First-principles data

| Compound | Symmetry | Case | experiment | Method | Remark | Result |
|---|---|---|---|---|---|---|
| Ni2Sn5 | C2/c | - | - | r2SCAN meta-GGA | - | Drude plasma energy ħΩ_p 4.67 eV; r.m.s. Fermi speed 6.72 ×10⁵ m/s; product of electrical resistivity ρ and carrier mean free path λ 16.1 ×10⁻¹⁶ Ω m²; smallest intraband plasma frequency 3.93 eV; maximum plasma frequency 5.62 eV; ρ × λ (best axis) 11.6 ×10⁻¹⁶ Ω m² |
| orthorhombic GeS2 | Fdd2 | - | GeS2 (P21/c): formation enthalpy -125 kJ/mol (at 298 K, by fluorine bomb calorimetry) | B3LYP | it relaxed far from the starting structure | ΔEf -0.4 eV per atom |
| a-Si0.93B0.07O1.13N0.557 | - | - | - | r2SCAN meta-GGA | a learned potential made the glass | static dielectric constant ε0 5.077 |
| PdPtAl3 | P3m1 | - | - | r2SCAN meta-GGA | - | second-order elastic constant C11 253 GPa; second-order elastic constant C12 105 GPa; second-order elastic constant C13 93.9 GPa; second-order elastic constant C33 302 GPa; second-order elastic constant C44 79.0 GPa; second-order elastic constant C14 7.5 GPa |
| Ag2AuF6 | P21/c | - | - | r2SCAN meta-GGA | - | minimum Au–F interatomic distance 1.94 Å; minimum Ag–F interatomic distance 2.17 Å |
| Ba2SrCr2O6 | I4/mmm | - | - | r2SCAN+U | - | m*_DOS (electrons) 1.7 m0; effective density of states in the conduction band at 300 K 5.5e+19 cm^-3; energy separation to the next conduction band of the same spin 2.25 eV; effective mass (holes) 4.0 m0; valence-band density-of-states effective mass 5.1 m0; hole effective density of states (Nv) at 300 K 2.9e+20 cm^-3 |
| CuP10 | P-1 | N(P) center, 2i site, fractional coordinates 0.25, 0.91, 0.55, growth regime where this defect forms most readily | - | r2SCAN+rVV10 with HSE06 band edges | - | defect formation energy of the 0 charge state for EF at the valence band edge 1.28 eV |
| Li2SiF6 | P321 | for T = 300 K | - | r2SCAN meta-GGA | - | κL along a 2.9 W/mK; LTC along the b-axis 2.9 W/mK; lattice part of the thermal conductivity along c 2.8 W/mK |